Calculated properties

With r2SCAN meta-GGA, we obtain for AlAu4Ti in C2/m a mean Bader charge (Ti) of 1.61 e, a mean Bader charge (Au) of -0.87 e and a mean Bader charge (Al) of 1.86 e.

Calculations on holes in LaAl3O6 in C2/c with r²SCAN+SOC yield a highest power factor over relaxation time (300 K) of 8.6 ×10¹⁰ W/(m K² s), a highest power factor over relaxation time (600 K) of 12 ×10¹⁰ W/(m K² s) and a highest power factor over relaxation time (900 K) of 14 ×10¹⁰ W/(m K² s).

With RPBE, we obtain for the CoPrB(0 0 1) surface in P4/nmm an adsorption energy of N by RPBE of -1.76 eV.

Calculations on CoAl7MoNb2 in Cm with HSE06 hybrid DFT yield a volume of 15 Å³/atom.

Calculations on BiIn5Se in P3 with r²SCAN+rVV10 yield a volume of 29 Å³/atom.

Calculations on a random substitutional alloy of MgBi1.5Ta0.5O6 in P42/mnm with r2SCAN meta-GGA yield a volume of 12 Å³/atom.

Calculations on Pd6ZrMg in P4/mmm with r2SCAN meta-GGA yield a resistivity times mean free path along worst axis of 14.3 ×10⁻¹⁶ Ω m².

Calculations on TaFeBiNaO6 in R3 with r²SCAN+U yield a largest atomic moment of 3.99 μB, a magnetisation of 0.00 T and a lead of parallel spins over the best other order of -16 meV per magnetic atom.

With r2SCAN meta-GGA, we obtain for HgMg4SSe4 in R3m a volume of 26 Å³/atom.

Calculations on NbCu3SeS3 in R3m with r²SCAN+SOC yield a undoped conductivity over relaxation time (a, 900 K) of 0.00031 ×10¹⁸ per Ω m s and a undoped conductivity over relaxation time (c, 900 K) of 0.00033 ×10¹⁸ per Ω m s.

With r²SCAN+SOC, we obtain for CB electrons in Cd(CH4N2S)2(SCN)2 in P-1 a Seebeck coefficient at 900 K (doping 1e+18 per cm³) of -760 μV/K, a Seebeck coefficient at 900 K (doping 1e+19 per cm³) of -561 μV/K, a Seebeck coefficient at 900 K (doping 1e+20 per cm³) of -363 μV/K and a Seebeck coefficient at 900 K (doping 1e+21 per cm³) of -161 μV/K.

With r²SCAN+SOC, we obtain for CsBiC2O6 in C2/c a valence spin splitting of 0.00 meV, a valence spin splitting coefficient α of 0.00 eV Å, a conduction spin splitting of 0.00 meV and a conduction spin splitting coefficient α of 0.00 eV Å.

With r2SCAN meta-GGA, we obtain for Mg3Pt2In in Fd-3m a calculated band gap of 0.0 eV.

With r²SCAN+rVV10, we obtain for SnSrCs2Cl6 in Fm-3m an energy above hull of 49 meV/atom, a cohesive energy of 3.65 eV/atom, a density of 3.25 g/cm³ and a formation energy with spin-orbit coupling of -2.166 eV/atom.

Calculations on nitrogen incorporated on the oxygen sublattice next to hydrogen in an interstitial position in tetragonal GeO2 with HSE06 hybrid DFT yield a binding energy (positive if they attract) (N_O(0) + H_i(+1) → N_O–H_i(+1)) of 0.08 eV and a binding energy (positive if they attract) (N_O(-1) + H_i(+1) → N_O–H_i(0)) of 1.93 eV.

With HSE06 hybrid DFT, we obtain for AcRb3F7 in Cm a calculated band gap of 0.2 eV.

Calculations on MnN2H4SO4 in Pccn with r2SCAN meta-GGA yield an elastic constant (C44) of 22.4 GPa, an elastic constant (C55) of 26.7 GPa and an elastic constant (C66) of 28.9 GPa.

Calculations on CaNa4H6 in Cmcm with r²SCAN shifted to the HSE06 gap yield a refractive index at long wavelengths of 1.70, an electronic permittivity of 2.90, a refractive index at 589 nm of 1.76, a birefringence at long wavelengths of 0.012, a birefringence at 589 nm of 0.010 and a Abbe number of 20.

With r2SCAN meta-GGA, we obtain for Pd5Cu2Ag2 in P-1 an interband ε2 (3 eV) of 10 and an interband ε2 (5 eV) of 5.3.

Calculations on holes in NbAgTeO6 in P-31c with HSE06+SOC yield a Seebeck coefficient at 300 K (doping 1e+18 per cm³) of 664 μV/K, a Seebeck coefficient at 300 K (doping 1e+19 per cm³) of 467 μV/K, a Seebeck coefficient at 300 K (doping 1e+20 per cm³) of 273 μV/K and a Seebeck coefficient at 300 K (doping 1e+21 per cm³) of 113 μV/K.

With r²SCAN+rVV10, we obtain for P63/m Nb3S4(11-20) on Fm-3m Cu(111) a work of separation of 1.30 J/m², a shortest distance across of 2.16 Å and a contact potential of -0.147 eV.

Calculations on Hf5Te8 in C2/m with HSE06 hybrid DFT yield a calculated band gap of 0.0 eV.

Calculations on C54-TiSi2 (-1.2% strain applied along the [001] axis) with r2SCAN meta-GGA yield a lattice constant a of 4.793 Å, a lattice constant b of 8.224 Å, a lattice constant c of 8.430 Å, a density of 4.159 g/cm³, a mean distance to the nearest neighbour of 2.512 Å and a shortest distance from Ti to its first shell of neighbours of 2.528 Å. As measured, TiSi2 (Fddd) has a = 4.8, b = 8.27, c = 8.55 Å (quoted from Rosenkranz and Frommeyer, on the paper's own axes). As measured, unstrained TiSi2 (Fddd) has a density of 4 g/cm³ (300 K).

With HSE06 hybrid DFT, we obtain for Pb substituting for As in Ti2NiAs in P-1 (1 in 8) a density of states within about 0.4 eV of the Fermi level of 0.533 states/eV per atom.

With r²SCAN+rVV10, we obtain for amorphous (SiO2)0.529(BaO)0.413(La2O3)0.058 (remark: a learned potential made the glass) a density of 4.341 g/cm³, a Young's modulus of 54.216 GPa, a mean coordination of the cations of 5.771, a mean bond length of 2.355 Å and a formation energy of -3.254 eV/atom.

With r2SCAN meta-GGA, we obtain for CdHgAg2F8 in F222 a hole mass (along c) of 3.4 m_e, a hole mass (along a) of 3.9 m_e and a hole mass (along b) of 25 m_e.

Calculations on Ga6Ag2Ca in Immm with r2SCAN meta-GGA yield a mean Bader charge (Ca) of 1.42 e, a mean Bader charge (Ag) of -0.13 e and a mean Bader charge (Ga) of -0.19 e.

With r²SCAN+rVV10 shifted to the HSE06 gap, we obtain for C9H9N3O5 in P-1 a refractive index at long wavelengths of 1.79, an electronic permittivity of 3.21, a refractive index at 589 nm of 1.85, a birefringence at long wavelengths of 0.434, a birefringence at 589 nm of 0.498 and a Abbe number of 16.

Calculations on TiLa3O4Cl5 in Pnma with r2SCAN meta-GGA yield an electron density of states mass of 4.9 m_e, an effective density of conduction states at 300 K of 2.7e+20 per cm³, a distance to the next conduction band of 0.00 eV, a hole mass of 1.9 m_e, a hole density of states mass of 1.8 m_e and an effective density of valence states at 300 K of 5.8e+19 per cm³.

With r2SCAN meta-GGA, we obtain for BiSnP2 in R-3m a bulk modulus of 78 GPa.

Calculations on GaB2P2Sb in P3m1 with r2SCAN meta-GGA yield a hole mass (harmonic mean over directions) of 0.229 m_e.

With r2SCAN meta-GGA, we obtain for AgTbO2 in R-3m a volume of 17 Å³/atom.